Calculations on Ga₂AsP in Pca2₁, No. 29 (m/n superlattice, m = 2, n = 2) with HSE03 yield a V/N of 21.7 Å³ per atom. With GFN1-xTB (tight binding), we obtain for Ga₄AlP₅ in Imm2, No. 44 a V/N of 22.3 Å³ per atom. Calculations on LaFe4Zn8 in I4/mmm with r²SCAN yield a V/N of 15.2 Å³ per atom. Calculations on Cs₂Cd₂SbBi in P4mm, No. 99 with TM yield a V/N of 36.4 Å³ per atom. With r²SCAN+U, we obtain for CeU₄O₁₀ in R3̄m, No. 166 a V/N of 13.7 Å³ per atom. Calculations on PbCd₃Te₄ in R3m, No. 160 with PET-OMAD-S (machine-learned potential) yield a V/N of 36.9 Å³ per atom. With rigid-ion Morse (force field), we obtain for GeO₂ (germanium(IV) oxide) in I4/m, No. 87 a V/N of 11.6 Å³ per atom. When GeO2 (P42/mnm) is measured, the volume is 9.21 Å³/atom (diffraction). With r²SCAN, we obtain for Tl₂Rh₂SnO₆ in C2/m, No. 12 a V/N of 14.9 Å³ per atom. Calculations on Hf2SnGeO8 in I-42m with r²SCAN yield a V/N of 10.8 Å³ per atom. Calculations on B₁₃N₂ in C2/m, No. 12 with r²SCAN yield a V/N of 7.1 Å³ per atom. Measurements on B13N2 (R-3m) find a volume of 7.00 Å³/atom (297 K, diffraction). Calculations on Cr₂UO₆ in P3̄1m, No. 162 with r²SCAN+U yield a V/N of 11.2 Å³ per atom. In the lab, it shows a volume of 11.07 Å³/atom (diffraction). Calculations on Sc₃N in R3̄c, No. 167 with r²SCAN yield a V/N of 18.2 Å³ per atom. Calculations on BaCuCo2F8 in P-1 with r²SCAN+U yield a V/N of 14.5 Å³ per atom. Calculations on LiNaGa2S4 in I-4 with HSE06 (remark: doubtful: two programs disagree under PBEsol) yield a V/N of 21.8 Å³ per atom. Calculations on HgRuBr₆ in C2/m, No. 12 with r²SCAN+rVV10 yield a V/N of 29.0 Å³ per atom. With r²SCAN, we obtain for AgZnSiTe₃ in P2₁/c, No. 14 a V/N of 30.9 Å³ per atom. Calculations on In3AlN3As in Pmm2 with PBEsol yield a V/N of 16.8 Å³ per atom. Calculations on hcp elemental magnesium in P6₃/mmc, No. 194 with RPBE yield a V/N of 23.7 Å³ per atom. In the lab, Mg (P63/mmc) shows a volume of 23.24 Å³/atom (diffraction). With r²SCAN, we obtain for SrPb₂Te₃ in P3̄m1, No. 164 a V/N of 36.0 Å³ per atom. Calculations on GeSiO₄ in P3₁21, No. 152 with r²SCAN yield a V/N of 13.0 Å³ per atom. Calculations on SmAlO3 in Pnma with HSEsol yield a V/N of 10.2 Å³ per atom. In experiments on SmAlO3 (Pnma), the volume is 10.46 Å³/atom (diffraction). Calculations on RbGaH₄ in F4̄3m, No. 216 ((111) in-plane biaxial strain of +1%) with SevenNet-l3i5+D3(BJ) (machine-learned potential) yield a V/N of 17.1 Å³ per atom. Calculations on Cs₂CdCrBr₆ in I4/mmm, No. 139 with r²SCAN+U+rVV10 yield a V/N of 32.1 Å³ per atom. Calculations on RbHf2Sb3O12 in R-3c with PBE0 yield a V/N of 18.5 Å³ per atom. Calculations on FeRh₃ in Cmmm, No. 65 with r²SCAN yield a V/N of 13.5 Å³ per atom. Calculations on Co2Pt2Ni in Imm2 (-0.75% biaxial strain in the (001) plane) with EAM (force field) yield a V/N of 12.4 Å³ per atom. Calculations on HfTi₂Nb₂ in P2₁/m, No. 11 with r²SCAN yield a V/N of 18.6 Å³ per atom. With r²SCAN+rVV10, we obtain for Ba₅PtSe₄ in I4/m, No. 87 a V/N of 35.3 Å³ per atom. Calculations on In₃GaNAs₃ in R3m, No. 160 with PBEsol yield a V/N of 23.9 Å³ per atom. Calculations on YMnTiSn2 in I-4m2 with MACE-MPA-0 (machine-learned potential) yield a V/N of 22.0 Å³ per atom. Calculations on GdIr2Si2 in I4/mmm (+1% biaxial strain in the (001) plane) with r²SCAN yield a V/N of 16.8 Å³ per atom. With r²SCAN+rVV10, we obtain for Rb6OCl4 in R-3c a V/N of 32.0 Å³ per atom.